Computed values

Task: estimate the r2SCAN meta-GGA result for the (001) surface of La2Cu2P3 (C2/m) (ending in La over P).
Answer: surface energy 0.90 J/m2

Q: What does PET-MAD-S 1.6 (machine-learned potential) give for niobium monoarsenide (P4/nmm)?
A: The volume is 17.3 Å3/atom.
In the lab, NbAs (I41md) shows a volume of 17.39 Å³/atom (diffraction).

Task: estimate the r2SCAN meta-GGA result for P at infinite dilution in epsilon-iron monosilicide (remark: it replaces Si; with a chemical potential of -0.4 eV for the replaced atom).
Answer: enthalpy of solution from the pure element -0.31 eV

Task: estimate the r2SCAN with spin–orbit coupling result for p-type carriers in strontium metaniobate (C2/m).
Answer: S (300 K, doping 1e+18 cm⁻³) 701 μV K⁻¹, S (300 K, doping 1e+19 cm⁻³) 504 μV K⁻¹, S (300 K, doping 1e+20 cm⁻³) 314 μV K⁻¹ and S (300 K, doping 1e+21 cm⁻³) 158 μV K⁻¹

Q: What does r2SCAN meta-GGA give for Mo7C2 (Cmc2_1)?
A: The volume is 13.6 Å3/atom.

Q: What does r2SCAN+rVV10 give for indium sesquiselenide (I4_1/amd)?
A: The energy above the convex hull is 0.0 meV per atom, the cohesive energy of the solid is 3.35 eV atom⁻¹ and the calculated density is 5.71 g/cm3.
Measurements on In2Se3 (phase not stated) find a cohesive energy of 3.05 eV per atom (heats of formation) and a density of 5.67 g/cm³ (300 K).

Q: What does r2SCAN+rVV10 give for Cr2RhTe6 (P-31m)?
A: The second-order elastic constant C11 is 77.0 GPa, the second-order elastic constant C12 is 35.1 GPa, the second-order elastic constant C13 is 31.5 GPa, the second-order elastic constant C33 is 46.2 GPa, the second-order elastic constant C44 is 12.8 GPa and the second-order elastic constant C15 is 6.0 GPa.

Q: What does r2SCAN+rVV10 give for ScCoPtAg (Pmmm)?
A: The density of states within about 0.4 eV of the Fermi energy is 0.511 states/eV per atom, the spin polarization near the Fermi level is -47.44 % and the maximum spin magnetic moment on a single atom is 1.582 μB.

Q: What does r2SCAN meta-GGA give for HfZr2Rh2CuAl3 (Amm2)?
A: The average interband ε₂ between 800 and 2500 nm is 35.

Q: What does GGA-PBEsol give for a neutral vacancy on the Sc sublattice (V_{Sc}) (next to 5 Bi and 1 Te) in Sc5Bi4Te (I4/m) (30-atom cell, from the pure elements)?
A: The formation energy is 2.10 eV.

Q: What does r2SCAN meta-GGA give for CaIn (Pm-3m)?
A: The superconducting energy gap is 0.11 meV, the London penetration depth λL is 39 nm, the SC coherence length (ξ) is 1200 nm, the electronic specific heat coefficient γ including electron-phonon enhancement is 3.1 mJ/(K² mol of formula units), the D(EF) including both spins is 0.42 per eV per atom and the Drude plasma frequency is 6.4 eV.

Task: estimate the r2SCAN meta-GGA result for Ba2BiIrO6 (Fm-3m).
Answer: saturation magnetic polarisation Js 0.15 T and spin polarization ratio at the Fermi level -100 %